DFT results

r²SCAN run on TaPd2Au (space group Pmmm, orthorhombic) finished: principal component of the electric field gradient at the tantalum site = 11.3 ×10²¹ V/m², absolute value of the nuclear quadrupole coupling constant of tantalum = 870 MHz, highest Ta NQR frequency = 184 MHz, principal component of the electric field gradient at the palladium site = 6.01 ×10²¹ V/m², electric field gradient asymmetry η at the palladium nucleus = 0.47
PBEsol+DMFT run on ZrTiCo2 (space group Fm-3m, cubic), (111) biaxial strain, ε_∥ = -2.4%, ε_⊥ = 0 finished: largest long-lived d-shell local moment in the paramagnetic state = 0.460 Bohr magnetons, largest instantaneous d-shell magnetic moment = 1.618 Bohr magnetons, quasiparticle mass renormalization = 1.645
r²SCAN run on CrNiRu3 (space group P21/m) finished: DOS at E_F = 0.68 per eV per atom
r²SCAN run on Y5Ru2Rh (space group I4/mcm), 99Ru Mössbauer spectrum finished: isomer shift (IS) at the Ru site relative to Ru metal = 0.21 mm/s, Ru quadrupole interaction eQV_zz = 0.06 mm/s, principal component of the electric field gradient at the ruthenium site = 0.78 ×10²¹ V/m², electric field gradient asymmetry η at the ruthenium nucleus = 0.01
r²SCAN run on CaZn5 (space group Pnma) finished: interband contribution to ε_2 at 3 eV = 16, interband contribution to ε_2 at 5 eV = 4.4
r²SCAN run on Ta2.25V0.75B2 (space group P4/mbm), random alloy finished: E_mix = 43.9 meV/atom, regular-solution interaction parameter = 0.391 eV per shared site, density = 12.98 g/cm^3, volume in excess of the Vegard's law prediction = 1.0 %
r²SCAN run on Zr5S8 (space group R-3m, rhombohedral) (remark: has imaginary modes) finished: most imaginary phonon frequency = -73 cm⁻¹, upper limit of the phonon spectrum = 377 cm⁻¹
r²SCAN run on HfTiV2N4 (space group Pmm2, orthorhombic), +0.8% [001] uniaxial strain finished: longest Ti–X distance (X = first-shell neighbor) = 2.215 angstrom, mean ε_trans = -0.186 %
r²SCAN+U run on CoSc2IrO8 (space group Cmmm), at 600 K finished: κ_L ∥ a (within one 100 nm grain) = 3.9 W/m·K, lattice thermal conductivity along the b axis within a single 100 nm grain = 3.4 W/m·K, lattice thermal conductivity along the c axis within a single 100 nm grain = 3.9 W/m·K
r²SCAN+rVV10 with HSE06 band edges run on Fm-3m HoS(100) on Fd-3m MgAl2O4(110) (remark: this method failed a lab check: a barrier's change between two metals on one substrate; 4f levels left out) finished: Schottky barrier height for electrons = 2.70 eV, Schottky barrier height for holes = 4.57 eV
PET-OMat-S (machine-learned potential) run on Rb2SnSeTe (space group P21/m) finished: bulk modulus B_0 = 11 GPa
r²SCAN+D4 run on Pb2MnO4 (space group P-421c, tetragonal) finished: mean atomic volume = 15.0 Å^3/atom [experimental value: volume = 14.98 Å³/atom (diffraction)]
r²SCAN+rVV10 run on P-4m2 InGaSb2(100) [zincblende (110)] on top of P63mc copper(I) iodide (10-10) finished: work of interfacial separation = 0.27 J m⁻², minimum distance across the interface d_min = 2.52 angstrom, interface dipole potential = -0.29 eV
r²SCAN run on La2Au4Al3 (space group Cmce) finished: average Bader volume of La = 21.4 Å3, average Bader volume of Au = 28.5 Å3, average Bader volume of Al = 10.2 Å3
HSE06 run on Ba4Cu2O7 (space group P21/c, monoclinic), (10-1) surface plane, outermost layer Ba, subsurface O, O and CuO, from the bulk band edges finished: conduction band minimum below the vacuum level = 2.07 eV
r²SCAN run on La2Rh3SnGe4 (space group P-4m2, tetragonal) finished: interband contribution to ε_2 at 3 eV = 12, interband contribution to ε_2 at 5 eV = 9.9